DFT results

## Cu(NO3)2·6H2O in #2
r2SCAN+U+rVV10 results
formation energy from the elements: -0.9 eV/atom
experiment: formation enthalpy = -2110 kJ/mol for Cu(NO3)2(H2O)6, or -0.81 eV/atom (298.15 K)

## CCl4IY4 in #12
r2SCAN+rVV10 results
closest Y–C contact distance: 2.39 Å
closest Y–Cl contact distance: 2.71 Å
closest Y–I contact distance: 3.18 Å

## ZrNbWPd in Immm
HSE results
theoretical energy band gap: 0.0 eV

## corundum (alumina), N replacing O complexed with C replacing Al
r²SCAN results
remark: C_Al–N_O(-4) has rearranged away from the named sites; C_Al–N_O(-4) may not be converged; the host may rearrange around C_Al–N_O(-4); the host may rearrange around C_Al(-3)
Eb (C_Al³⁻ + N_O⁻ → (C_Al–N_O)⁴⁻, positive means attraction): -0.55 eV

## P2S7Zn2 in #5
r²SCAN results
volume per atom: 22 Å³/atom

## RbKMnF4 in I4mm
r2SCAN+U results
valence-band separation Ev1 − Ev2 within the VBM spin channel: 0.20 eV

## Cu2GaSc3 in #164
r²SCAN results
shear modulus μ: 44 GPa
Young's modulus E: 114 GPa

## YBi3V4O16 in C222
r²SCAN results
Pugh ratio (K/G): 3.10
compressional wave velocity: 5.62 km s⁻¹
transverse sound velocity: 2.67 km s⁻¹
mean sound velocity vm: 3.00 km s⁻¹
Debye temperature: 370 K
κL,min: 1.0 W/(m·K)

## Ga3In3S2SeTe3 in #1
HSE06+D3(BJ) results
volume per atom: 26 Å³/atom

## Mn12Nd in #119
r²SCAN results
ρλ product along the least favorable axis: 111 ×10⁻¹⁶ Ω m²

## As4HgIn4Se in #160, +1.5% shear strain between [0001] and [1-100]
r²SCAN results
energy difference ΔE with respect to the unstrained lattice: 0.442 meV atom⁻¹
shear stress τ: 0.328 GPa

## Ge2O8ScTa in #119, N replacing O (site 1 of 2), 1 in 32
r2SCAN+D3(BJ) results
substitutional energy: 4.9 eV

## CaIn4Pt2Y in #38
r²SCAN results
N(EF) including spin-orbit coupling: 0.42 per eV per atom

## C49-TiSi2–CdTe(110) interface
r²SCAN results
interfacial energy γ: 1.11 J/m2

## CaF8Sb2 in #12, (001) surface, top layer Sb, then F, from the bulk band edges
HSE results
surface ionisation energy: 7.5 eV

## Cl6KLiV in #5
r2SCAN+U+rVV10 results
Js: 0.051 T

## Ta3N5 in Cmcm
r²SCAN results
a-axis thermal pressure coefficient at 300 K: 3.4 MPa/K
temperature derivative of thermal pressure in the b direction at 300 K: 2.4 MPa/K
compressive thermal stress along c per unit temperature rise in a fixed cell at 300 K: 3.5 MPa/K

## triclinic FeVO4 in P-1
r2SCAN+U results
elastic constant C24: -1.8 GPa
elastic constant C25: 2.0 GPa
elastic constant C26: 6.4 GPa
elastic constant C34: 8.1 GPa
elastic constant C35: 1.1 GPa
elastic constant C36: 5.1 GPa

## RhCo3 in Pm-3m, Nb substituting for Rh, 1 in 8
HISS results
near-Fermi-level density of states (DOS, window half-width ≈ 0.4 eV): 0.301 states/eV per atom
spin polarisation in the vicinity of the Fermi level: -29.05 %
total magnetic moment per cell: 54.56 μ_B
largest local magnetic moment (spin contribution): 2.200 μ_B

## Li16Tl15CuZn16S32 in P1
r2SCANh results
remark: with spin-orbit coupling
formation energy ΔEcp relative to the most competing phases: 61 meV atom⁻¹

## Ir2MnNi6 in #2, (010) surface, 8.5 Å film
r²SCAN results
remark: not the ground state
vacuum work function: 4.7 eV

## YMoN3 in Ama2, at 600 K
r²SCAN results
median MFP of heat-carrying phonons: 14 nm
median heat-carrier speed: 3.5 km s⁻¹
median relaxation time of heat-carrying phonons: 3.9 ps

## HfOSc2Ta in #123
HSE results
near-Fermi-level density of states (DOS, window half-width ≈ 0.2 eV): 0.762 states/eV per atom

## HI2Sr in #12
r2SCAN+rVV10 results
number of 1s electrons per hydrogen atom in filled states: 1.0
occupied H 1s band center relative to the valence band maximum: -5.47 eV
number of 5p electrons per iodine atom in filled states: 5.7
occupied I 5p band center relative to the valence band maximum: -1.13 eV

## BaMg2O3 in #71
r²SCAN results
calculated density: 4.90 g/cm³
formation energy ΔEcp relative to the most competing phases: 46 meV atom⁻¹
cohesive energy: 5.19 eV/atom

## Al2Au5 in #15
r²SCAN results
EFG tensor eigenvalue Vzz for Al: -1.18 ×10²¹ V/m²
aluminum electric field gradient (EFG) asymmetry parameter: 0.78
magnitude of the Al quadrupole coupling constant: 4.17 MHz
highest zero-field quadrupole resonance frequency of the Al nuclei: 1.14 MHz

## Al2CoFe in #123, double counting: fixed, bands: r2scan, kelvin: 600
r2SCAN+DMFT at 600 K with a fixed double counting, paramagnetic results
theoretical paramagnetic-phase band gap from dynamical mean-field theory: 0.0 eV
largest dynamically screened local magnetic moment along a single axis in the paramagnetic phase (DMFT): 1.02 μ_B
largest equal-time local moment ⟨m_z²⟩^(1/2) from dynamical mean-field theory (DMFT): 1.83 μ_B

## Co(H2PO4)2·2H2O in #14
r2SCAN+U+rVV10 results
hydrostatic pressure coefficient of the energy gap: -12.6 meV/GPa
theoretical change in band gap per unit volumetric strain: 0.60 eV
theoretical V(∂Eg^dir/∂V): 0.60 eV
volume scaling exponent of the magnetic moment: 0.00
bulk modulus (K): 47.8 GPa

## Pnma MoO3(100) on I-42d CuInSe2(110)
r2SCAN+rVV10 results
ideal work of separation: 0.401 J/m2
minimum interfacial distance: 1.96 Å
interface dipole barrier: 1.34 eV

## TaF3 (tantalum trifluoride) in #221
r2SCAN+rVV10 results
spin polarization P of the electric current (P < 0 for minority spin): 100 %
root mean square Fermi velocity: 3.50 10⁵ m/s
smallest principal plasma frequency: 2.91 eV
bulk resistivity times mean free path, ρ0λ: 20.9 10⁻¹⁶ Ω m²
ρ0λ along the optimal transport axis: 20.9 10⁻¹⁶ Ω m²
resistivity scaling figure of merit ρ0 × λ (worst axis): 20.9 10⁻¹⁶ Ω m²

## Ga4SnTe7 in Pc
r2SCAN + SOC results
SOC-corrected r2SCAN band gap: 1.16 eV

## Nb5Si3 (pentaniobium trisilicide) in #140
r²SCAN results
volume per atom: 16 Å³/atom
experiment: volume = 16.03 Å³/atom (diffraction)